{"formula": "V2AlC MAX phase", "sg": "P63/mmc", "xc": "r²SCAN", "r2SCAN full-QHA average linear CTE at 300 K [×10⁻⁶ K⁻¹]": 7.1, "r²SCAN fraction of the positive part of CTE(300 K) compensated by modes with γ_i < 0 [%]": 0.00, "experiment": "linear thermal expansion coefficient = 9.4 10⁻⁶/K (polycrystal, 298 to 1473 K, dilatometry)"}
{"formula": "Cu6SnSb", "sg": "P-6m2", "xc": "r²SCAN", "r2SCAN full-QHA average linear CTE at 300 K [×10⁻⁶ K⁻¹]": 25.6, "r²SCAN fraction of the positive part of CTE(300 K) compensated by modes with γ_i < 0 [%]": 0.00}
{"formula": "cubic Laves phase HfCo2", "xc": "r²SCAN", "r2SCAN full-QHA average linear CTE at 300 K [×10⁻⁶ K⁻¹]": 9.1, "r²SCAN fraction of the positive part of CTE(300 K) compensated by modes with γ_i < 0 [%]": 0.00}
{"formula": "Y2MgTe4", "sg": "Fd-3m", "xc": "r²SCAN", "r2SCAN full-QHA average linear CTE at 300 K [×10⁻⁶ K⁻¹]": 8.1, "r²SCAN fraction of the positive part of CTE(300 K) compensated by modes with γ_i < 0 [%]": 19}
{"formula": "delafossite CuAlO2", "sg": "R-3m", "xc": "r²SCAN", "r2SCAN full-QHA average linear CTE at 300 K [×10⁻⁶ K⁻¹]": 6.6, "r²SCAN fraction of the positive part of CTE(300 K) compensated by modes with γ_i < 0 [%]": 0.00, "r2SCAN lattice thermal conductivity to linear CTE ratio κ_L/α at 300 K [MW/m]": 9.55, "experiment": "linear thermal expansion coefficient = 11.2 10⁻⁶/K (delafossite, along a, 298 to 1273 K)"}